delta-Ni2Si: theory against experiment

Heat capacity at 300 K. Calculations give 68.4 J/(K mol Ni2Si) with DFT-r2SCAN. In the lab it is 16.8 cal/(mol K) (heat capacity, 293 K) and 72.57 J/(mol K) (heat capacity, 298.15 K).

Resistivity at 300 K. Calculations give 18 μΩ cm with DFT-r2SCAN. Measurements give 25 μΩ cm (orthorhombic, approximate).

Bulk modulus. Calculations give 207 GPa with r2SCAN0, Reuss's bound, as under hydrostatic pressure, 199 GPa with DFT-HSE06, 224 GPa with AM05, 215 GPa with DFT-r2SCAN, 192 GPa with DFT-PBE, 185 GPa with BEEF-vdW, 197 GPa with rev-vdW-DF2, 223 GPa with HSE06+D3, Reuss's bound, as under hydrostatic pressure, 235 GPa with DFT (LDA), 207 GPa with PBE0, 231 GPa with revTPSS, 217 GPa with HSEsol, 219 GPa with DFT-PBEsol and 173 GPa with optB88-vdW, Reuss's bound, as under hydrostatic pressure. Experiment gives 147 GPa (Pbnm, third-order Birch-Murnaghan fit to 75 GPa, X-ray diffraction).

Band gap. Calculations give 0.00 eV with BLYP, 0.00 eV with DFT-r2SCAN, 0.00 eV with DFT-HSE06, 0.00 eV with mBEEF, 0.00 eV with revPBE, 0.00 eV with DFT (LDA), 0.00 eV with DFT-PBE, 0.00 eV with r2SCAN+rVV10, 0.00 eV with PW91, 0.00 eV with DFT-PBEsol, 0.00 eV with SCAN+rVV10 and 0.00 eV with WC. Experiment gives 0 eV (metallic, no gap).

Young's modulus. Calculations give 145 GPa with optB88-vdW, 199 GPa with DFT (LDA), 183 GPa with r2SCANh, 191 GPa with DFT-PBEsol, 194 GPa with DFT-r2SCAN, 157 GPa with RPBE, 181 GPa with DFT-HSE06, 166 GPa with rev-vdW-DF2, 167 GPa with DFT-PBE, 227 GPa with HSE06+D3, 230 GPa with r2SCAN0, 165 GPa with BEEF-vdW, 214 GPa with PBE0 and 202 GPa with r2SCAN+rVV10. In the lab it is 160.88 GPa.

Formation energy. Calculations give -0.529 eV/atom with DFT-r2SCAN, -0.516 eV/atom with BEEF-vdW, -0.63 eV/atom with DFT-PBEsol, -0.439 eV/atom with the RPA on formation and cohesion (on r2SCAN's orbitals), -0.471 eV/atom with r2SCAN0, -0.645 eV/atom with DFT (LDA), -0.555 eV/atom with MACE-MPA-0 (a learned potential that was trained on PBE), at its own relaxed structure and not DFT's, -0.567 eV/atom with DFT-HSE06, -0.515 eV/atom with RPBE, -0.661 eV/atom with AM05, -0.401 eV/atom with LAK, -0.565 eV/atom with SevenNet-0 (machine-learned potential), -0.547 eV/atom with DFT-PBE and -0.57 eV/atom with r2SCAN+D3. In the lab it is -132 kJ/mol, or -0.455 eV/atom (formation enthalpy, anti-PbCl2 type, low-temperature form, 298 K).

Density. Calculations give 7.29 g/cm³ with DFT-PBE, 7.585 g/cm³ with DFT-PBEsol, 7.8 g/cm³ with DFT (LDA) and 7.56 g/cm³ with DFT-r2SCAN. Measurements give 7.2 g/cm³ (290 K) and 7.23 g/cm³ (orthorhombic).

Lattice thermal conductivity at 300 K. Calculations give 4.6 W/(m K) with DFT-r2SCAN. Experiment gives 25 W/(m K) (thermal conductivity, 298 K).

Volume. Calculations give 11.19 Å³/atom with rVV10, 10.65 Å³/atom with DFT-r2SCAN, 10.94 Å³/atom with SevenNet-0 (machine-learned potential), 11.12 Å³/atom with optB88-vdW, 10.58 Å³/atom with r2SCANh, 10.69 Å³/atom with PBE0, 10.62 Å³/atom with DFT-PBEsol, 10.32 Å³/atom with DFT (LDA), 10.91 Å³/atom with rev-vdW-DF2, 10.88 Å³/atom with optB86b-vdW, 10.95 Å³/atom with PET-OMat (a learned potential that was trained on PBE), at its own relaxed structure and not DFT's, 10.67 Å³/atom with DFT-HSE06, 10.47 Å³/atom with r2SCAN+D3 and 11.29 Å³/atom with B3LYP. Measurements give 10.87 Å³/atom (diffraction) and 10.92 Å³/atom (diffraction).

Plasma energy. Calculations give 4.4 eV with DFT-r2SCAN, 4.42 eV with r2SCAN, from the optical spectrum and 4.38 eV with r2SCAN, from the Fermi surface. Experiment gives 2.4 eV (optical).